DFT results

compound	symmetry	method	compression modulus [GPa]	measured
La₃Ru₂Sn₇	Cmmm, #65	r2SCAN	80	-
Sc₂SeS₂	Fddd, #70	r2SCAN+rVV10	62	-
Zn₂SnSe₄	I4̄, #82	PBEsol	39	-
Hf₂NiGeSi	C2/m, #12	r2SCAN	168	-
FeRhGe	P6̄2m, #189	r2SCAN	176	-
Ni3RuGa4	P4/mmm	r2SCAN	186	-
KNbO₃ (potassium metaniobate)	Pm3̄m, #221	LDA	205	KNbO3 (Amm2): bulk modulus = 142 GPa (high-pressure X-ray diffraction)
MoZn6	C2/m	r2SCAN	114	-
Sc₃Ir₂PdAl₃	P6̄2m, #189	r2SCAN	137	-
Ni2PdSi4	Cm	MACE-MPA-0 (machine-learned potential)	138	-
MgCd₃S₄	P4̄3m, #215	r2SCAN+rVV10	62	-
In₃CrF₆	R3̄, #148	r2SCAN+U	25	-
HfMoB₂	Amm2, #38	r2SCAN	256	-
Ag₂CaI₄	C2/m, #12	PBEsol	15	-
Mg3InGaSn3Sb8	P-4	r2SCAN	42	-
TiTa₂O₆	P4₂/mnm, #136	r2SCAN+U	199	-
Sc₂N	Fd3̄m, #227	r2SCAN	112	-
MgAgZn₂Se₄	Ama2, #40	PET-OMat-S (machine-learned potential)	50	-
Fe₂Co₃Ge	P3̄m1, #164	r2SCAN	200	-
Pt5GeP	P4/mmm	GAM	193	-
ZrNbTc₂	Fm3̄m, #225	r2SCAN	216	-
RbSnF₃	Pnma, #62	r2SCAN	17	-
Sr₂Fe₂O₅	Pbam, #55	r2SCAN+U	123	-
CoZn₆	Cmmm, #65	r2SCAN	100	-
BaLa₂Ni₉	R3̄m, #166	r2SCAN	112	-
SrRh₂O₄	Pnma, #62	r2SCAN	191	-
Mg₂La₄TlGaN₂	I4/mmm, #139	PET-OMat-S (machine-learned potential)	64	-
Nb6PdPt	Pm-3	PBEsol	213	-
LaY₂Mg₃	P4/mmm, #123	r2SCAN	38	-
RbCu₄S₃	P4/mmm, #123	r2SCAN	51	-
Pd₅Zn	P6̄2m, #189	PBEsol	190	-
CaFe₂Al₂C	P4/mmm, #123	r2SCAN	101	-